1. Na4Mn2O5 (space group Fddd): r²SCAN magnetic moment per atom 0.00 μ_B/atom
2. Li4AmZrN4 (space group P-3m1): r²SCAN magnetic moment per atom 0.50 μ_B/atom
3. CaYCdIn (space group F-43m): r²SCAN magnetic moment per atom 0.00 μ_B/atom
4. TaN2 (space group P21/c): r²SCAN magnetic moment per atom 0.00 μ_B/atom
5. NiFe (space group C2/m): GGA-PBEsol magnetic moment per atom 1.63 μ_B/atom; vs experiment: Fe0.5Ni0.5 (alloy, Fm-3m): saturation moment per atom = 1.69 μB (experimental value quoted from Swartzendruber et al.)
6. Sr2CrSbO6 (space group I4/m): r2SCAN+U magnetic moment per atom 0.00 μ_B/atom
7. K2Na(BF4)3 (space group P-3c1): r2SCAN+rVV10 magnetic moment per atom 0.00 μ_B/atom
8. Cs2Au2Hg (space group I4/mmm): GGA-PBE magnetic moment per atom 0.00 μ_B/atom
9. KGeOsO5 (space group C2/c): r²SCAN magnetic moment per atom 0.25 μ_B/atom
10. Ta7Fe4Si2C7 (space group I4mm): r²SCAN (remark: the magnetic order is undecided) magnetic moment per atom 0.00 μ_B/atom
11. LuOF (space group F-43m): r2SCAN+rVV10 magnetic moment per atom 0.00 μ_B/atom
12. MnCuGa4 (space group P42/mmc): r²SCAN magnetic moment per atom 0.00 μ_B/atom
13. Ga2TiF6 (space group R3m): GGA-PBEsol magnetic moment per atom 0.00 μ_B/atom
14. CdPdCl4 (space group P-42c): r²SCAN magnetic moment per atom 0.00 μ_B/atom
15. BaSrHf2Te6 (space group Pmc21): r2SCAN+rVV10 magnetic moment per atom 0.00 μ_B/atom
16. LiLuRh2 (space group Fm-3m): GGA-PBEsol magnetic moment per atom 0.00 μ_B/atom
17. Li3Si (space group C2/m): GGA-PBE magnetic moment per atom 0.00 μ_B/atom
18. Rb2PbSnPo4 (space group I-42m): r2SCAN+rVV10 magnetic moment per atom 0.00 μ_B/atom
19. YSb (space group R-3m): r2SCAN+rVV10 magnetic moment per atom 0.00 μ_B/atom
20. CaHfCl6 (space group P312): r2SCAN+rVV10 magnetic moment per atom 0.00 μ_B/atom
21. Pd2CuAgH2 (space group Cmmm): r²SCAN magnetic moment per atom 0.00 μ_B/atom
22. LiCo3C (space group Pm-3m): r²SCAN magnetic moment per atom 0.91 μ_B/atom
23. Mn2P (space group F-43m): r²SCAN magnetic moment per atom 0.33 μ_B/atom
24. ScWF6 (space group P4/m): r²SCAN magnetic moment per atom 0.00 μ_B/atom
25. NbRuAs (space group P-62m): r²SCAN magnetic moment per atom 0.15 μ_B/atom
26. WVS2Se2 (space group P3m1): SCAN magnetic moment per atom 0.16 μ_B/atom
27. Na4PdPtO4 (space group Pmmm): r²SCAN magnetic moment per atom 0.00 μ_B/atom
28. CsSnCl3 (space group Pna21): r²SCAN magnetic moment per atom 0.00 μ_B/atom
29. BaHgSe2 (space group Pnnm): r2SCAN+rVV10 magnetic moment per atom 0.00 μ_B/atom
30. RbAuI3 (space group C2/m): r2SCAN+rVV10 magnetic moment per atom 0.00 μ_B/atom
31. Y2CoAl4Si2 (space group I4/mmm): r²SCAN magnetic moment per atom 0.00 μ_B/atom
32. GdRh3H4 (space group Pm-3n): r²SCAN magnetic moment per atom 0.89 μ_B/atom